Computed values

compound	space group	system	lab value	functional	remark	calculated band gap [eV]
CaSnF6	Fm-3m, #225	-	-	GLLB-SC	-	10.4
Na3GaSiO5	Pna21, #33	-	-	r²SCAN	-	3.5
PdSeS	P21	-	PdSeS (alloy, Pbca): band gap 0.65 eV	evGW0	-	1.1
AlBAs2	R3m, #160	-	-	GLLB-SC	-	0.9
BaBe2(BO3)2	C2/m, #12	-	-	r²SCAN	-	5.9
BaPt2P4	I4/mmm	-	-	r²SCAN	-	0.0
YZnPO	R-3m	-	-	r²SCAN	-	1.6
CsCdScTe3	Cmcm	-	-	HSE06	-	1.8
Cs2MnBr5	P4/mmm, #123	-	-	r²SCAN	-	0.9
GaP	-	slab model of the (110) surface, about 12 Å thick, with As for the outermost P	-	PBEsol	-	1.0
GdZn2In	Pmma	-	-	HSE06	-	0.0
MgN2	I4/mmm, #139	-	-	PBE+D3(BJ)	-	0.0
PdS2Cl6	C2/m	-	-	r2SCAN+rVV10	-	1.4
GaGeP	Pmn21, #31	-	-	an optimally tuned hybrid with spin-orbit coupling	-	1.5
Hf2SnO6	P21/c	-	-	r²SCAN	-	4.0
wurtzite InN	-	+1.2% biaxial strain in the (0001) plane	unstrained InN (P63mc): band gap 0.7 eV (300 K, direct)	AM05+SOC	doubtful: the gap is so narrow that the bands may be crossed or inverted	0.0
Mg2AsCl	R3m, #160	+0.75% uniaxial strain along [0001]	-	HSEsol	-	0.5
Li2HfI6	R-3	-	-	DD-r2SCANH with spin-orbit coupling	-	3.4
TaO(AsO4)	Pnma, #62	-	-	PBEsol	-	3.8
TaPb7Se2	P3m1	-	-	r2SCAN+rVV10	-	0.0
antiperovskite Ca3NTl	-	-	-	HSE03	-	0.0
Ga2ZrS4	P3m1, #156	-	-	r2SCAN+rVV10	-	0.7
rutile SnO2	P42/mnm	+1% uniaxial strain along [001]	SnO2 (P42/mnm): band gap 3.6 eV (n-type)	GW (G0W0 from PBE)	-	2.3
KMgSb	P4/nmm, #129	-	-	HSE06	-	1.9